DFT results

When SrPbP [P4/nmm] (at 1.5 GPa) is calculated with DFT-HSE06, the calculated band gap E$_{g}$ is 0.00 eV.
We ran DFT-HSE06 on rhombohedral Ca$_{4}$NiO$_{6}$ [R-3c] and found that its calculated band gap E$_{g}$ is 3.04 eV.
We ran TASK on orthorhombic C$_{4}$H$_{9}$NO$_{3}$ [P2$_{1}$2$_{1}$2$_{1}$] and found that its calculated band gap E$_{g}$ is 6.22 eV.
We ran HSE03 on WMoSi4 [P4/nmm] and found that its calculated band gap E$_{g}$ is 0.00 eV.
When monoclinic In$_{4}$(P$_{2}$S$_{6}$)$_{3}$ [P2$_{1}$/c] is calculated with HSEsol, the calculated band gap E$_{g}$ is 2.56 eV.
We ran PBEsol+SOC on cubic Ba$_{2}$ReNiO$_{6}$ [Fm-3m] and found that its calculated band gap E$_{g}$ is 0.00 eV.
When hexagonal YLuNi$_{4}$Sb$_{2}$ [P-6m2] (superlattice, 1/1 stacking) is calculated with SCAN, the calculated band gap E$_{g}$ is 0.00 eV.
In the lab, CdAs2 (tetragonal, I4122) shows a band gap of 1.0 eV. We ran DFT-HSE06 on tetragonal cadmium diarsenide (CdAs$_{2}$) [P4$_{1}$2$_{1}$2] and found that its calculated band gap E$_{g}$ is 1.53 eV.
We ran OFR2 on cubic TiMo$_{3}$ [Fm-3m] and found that its calculated band gap E$_{g}$ is 0.00 eV.
When monoclinic C$_{9}$H$_{16}$N$_{3}$O$_{2}$P [P2$_{1}$] is calculated with DFT-HSE06, the calculated band gap E$_{g}$ is 5.19 eV.
When rhombohedral CaHgO$_{2}$ [R-3m] is calculated with HSEsol, the calculated band gap E$_{g}$ is 3.74 eV.
When Co3O2F4 [P21] is calculated with DFT-HSE06, the calculated band gap E$_{g}$ is 2.21 eV.
We ran DFT-HSE06 on tetragonal LiAlGe$_{2}$As$_{4}$ [I-4] and found that its calculated band gap E$_{g}$ is 1.32 eV.
We ran r2SCAN+rVV10 on rhombohedral Nb$_{2}$Cr$_{3}$Mo [R-3m] and found that its calculated band gap E$_{g}$ is 0.00 eV.
Measurements on PbF2 (phase not stated) find a band gap of 5.8 eV (300 K). When tetragonal plumbous fluoride (PbF$_{2}$) [P4$_{2}$/mnm] is calculated with DFT (LDA), the calculated band gap E$_{g}$ is 3.47 eV.
We ran evGW0@r2SCAN on CsBrF2 [Pnnm] (+1.5% biaxial strain in the (010) plane, other dimensions held) and found that its calculated band gap E$_{g}$ is 8.20 eV.
When tetragonal Y$_{3}$Fe$_{2}$In [P4/mmm] is calculated with DFT-r2SCAN (remark: doubtful: it relaxed to a cell whose proportions differ from the given one's by over 8%), the calculated band gap E$_{g}$ is 0.00 eV.
When the (010) monoclinic CoNiCu$_{4}$ surface [Cm] (6.1 Å thick film) is calculated with DFT-HSE06, the calculated band gap E$_{g}$ is 0.00 eV.
When monoclinic K$_{2}$AgF$_{5}$ [C2/c] is calculated with DFT-HSE06, the calculated band gap E$_{g}$ is 2.29 eV.
As measured, unstrained Ru (P63/mmc) has a band gap of 0 eV (a metal, no gap). We ran LAK on elemental ruthenium (Ru) (under uniaxial strain of +0.75% in the [11-20] direction) and found that its calculated band gap E$_{g}$ is 0.00 eV.
We ran DFT-HSE06 on titanite-type CaAlSiO$_{4}$F and found that its calculated band gap E$_{g}$ is 7.27 eV.
When orthorhombic Bi$_{2}$I$_{4}$O$_{13}$ [P2$_{1}$2$_{1}$2$_{1}$] is calculated with HSE06, corrected for spin-orbit coupling, the calculated band gap E$_{g}$ is 4.12 eV.
When Sn3Si2C3 [Fmm2] is calculated with DFT (LDA), the calculated band gap E$_{g}$ is 0.00 eV.
When orthorhombic Cu$_{3}$NbTe$_{2}$S$_{2}$ [Cmm2] is calculated with DFT-r2SCAN, the calculated band gap E$_{g}$ is 1.19 eV.
When triclinic Li$_{2}$CuPuCl$_{8}$ [P-1] is calculated with DFT-HSE06, the calculated band gap E$_{g}$ is 2.34 eV.
We ran r2SCAN+U on monoclinic CuMnIrO$_{6}$ [C2/c] and found that its calculated band gap E$_{g}$ is 0.22 eV.
When monoclinic ordered Sn$_{0.5}$Ge$_{0.5}$Se$_{2}$ [C2] is calculated with MS2, the calculated band gap E$_{g}$ is 1.98 eV.
We ran GW (G0W0@r2SCAN) on cubic silicon dicarbodiimide (Si(CN$_{2}$)$_{2}$) [Pn-3m] and found that its calculated band gap E$_{g}$ is 6.99 eV.
When rhombohedral Pd$_{3}$B$_{7}$O$_{13}$Br [R3] is calculated with DFT-r2SCAN, the calculated band gap E$_{g}$ is 0.93 eV.
Experimentally, PtS (P42/mmc) has an optical gap of 0.8 eV (300 K, direct). When tetragonal platinous sulfide (PtS) [P4$_{2}$/mmc] is calculated with DFT-HSE06, the calculated band gap E$_{g}$ is 1.64 eV.
When NBrCl [P-1] is calculated with DFT-HSE06, the calculated band gap E$_{g}$ is 3.04 eV.
When Hf2TiSnTe5S3 [Pm] is calculated with HSEsol, the calculated band gap E$_{g}$ is 0.00 eV.